First-principles data

Q: What does r2SCAN meta-GGA give for NaCu3O4 [Pm-3n]?
A: The D$_{calc}$ is 5.84 g/cm³, the E$_{coh}$ is 3.94 eV/atom and the Fermi-level density of states is 0.29 per eV per atom.

Q: What does the RPA on the volume (on PBEsol's orbitals) give for FrAgAt$_{2}$ [P4/nmm, #129]?
A: The RPA equilibrium volume is 44.93 Å^3/atom.

Task: estimate the G₀W₀@r2SCAN result for BaWS4 [I-4].
Answer: bandgap calculated with G0W0 2.78 eV

Task: estimate the r2SCAN+rVV10 result for CdSn$_{4}$Te$_{5}$ [P3m1, #156] (remark: without LO-TO splitting).
Answer: highest-frequency Γ mode without LO–TO splitting 166 1/cm

Q: What does DFT (PBEsol) give for AlB2-type hafnium diboride (+3% shear strain between [1-100] and [11-20])?
A: The N(E) within ~0.2 eV of E$_{F}$ is 0.097 states/eV per atom, the Drude plasma energy ħω_p averaged over directions is 4.606 eV, the (ρλ)_avg over directions is 22.62 10⁻¹⁶ Ω m², the ΔE vs. the undeformed cell is 7.471 meV/atom and the shearing stress is 8.282 GPa.

Task: estimate the r2SCAN meta-GGA result for Li$_{4}$ScRhSn$_{2}$ [R3m, #160].
Answer: D$_{calc}$ 5.01 g/cm³, E$_{coh}$ 3.35 eV/atom and Fermi-level density of states 0.47 per eV per atom

In the lab, BaSn (Cmcm) shows a volume of 38.53 Å³/atom (diffraction).
Task: estimate the r2SCAN+rVV10 result for BaSn [Pm-3m].
Answer: cell volume per atom 37 Å^3/atom

Task: estimate the r2SCAN meta-GGA result for Fe$_{2}$CoSi [P4/nmm, #129].
Answer: D$_{calc}$ 7.57 g/cm³, E$_{coh}$ 5.01 eV/atom and Fermi-level density of states 0.551 per eV per atom

Task: estimate the DFT (PBE) result for BaHgSe$_{2}$ [Pmc2$_{1}$, #26].
Answer: D$_{calc}$ 6.36 g/cm³, formation energy ΔE$_{cp}$ relative to the most competing phases -23 meV/atom and E$_{coh}$ 3.00 eV/atom

In the lab, Lu (P63/mmc) at ambient pressure shows a Debye temperature of 185 K (from elastic constants, at 0 K).
Task: estimate the DFT (PBEsol) result for hcp lutetium (at 1 GPa).
Answer: elastic-constant Debye temperature T$_{D}$ 203.9 K

Task: estimate the DFT-LDA result for YNi2Pt3 [Cmmm].
Answer: enthalpy of formation -0.6 eV/atom

Q: What does r2SCAN+rVV10 give for Cs2Ga18Se19 [P-6]?
A: The enthalpy of formation is -0.7 eV/atom.

Q: What does DFT (PBEsol) give for TlPd$_{3}$ [I4/mmm, #139] (on the lattice of NbPd3)?
A: The mean nearest-neighbour distance is 2.741 Å and the average nearest-neighbor distance at the 12-coordinate Tl site is 2.765 Å.

Q: What does r2SCAN+rVV10 give for UTiO$_{5}$ [P2$_{1}$, #4]?
A: The net magnetization is 0.0 Bohr magnetons per atom.

Task: estimate the r2SCAN meta-GGA result for Na$_{3}$Sm$_{2}$(BO$_{3}$)$_{3}$ [Amm2, #38] (remark: without LO-TO splitting).
Answer: highest-frequency Γ mode without LO–TO splitting 1332 1/cm

In experiments on LuTaO4 (phase not stated), the density is 9.75 g/cm³.
Task: estimate the HSE06 hybrid DFT result for LuTaO4 [P2/c].
Answer: computed smallest direct gap 6.16 eV, D$_{calc}$ 9.40 g/cm³ and formation energy ΔE$_{cp}$ relative to the most competing phases -60 meV/atom